Computed values

Crystal & Space group & Theory & Volume [Å³ per atom] & expt. \\
\hline
PbHgBr2 & R-3m & r²SCAN+rVV10 & 36.6 & - \\
RbRuOF5 & P1 & optB86b-vdW & 15.5 & - \\
Cu2Ag3In4 & C2/m & r2SCAN & 19.7 & - \\
cubic perovskite SrNbO3 & - & BLYP & 13.8 & SrNbO3 (Pnma): volume 13.07 Å³/atom (diffraction) \\